AlB2-type PuB2: calculated and measured properties

Volume. Calculations give 11.36 Å³/atom with GGA-PBE. Experiment gives 11.38 Å³/atom (diffraction).

Density. Calculations give 12.94 g/cm³ with GGA-PBE. In the lab it is 12.81 g/cm³ (X-ray) and 12.674 g/cm³ (X-ray density).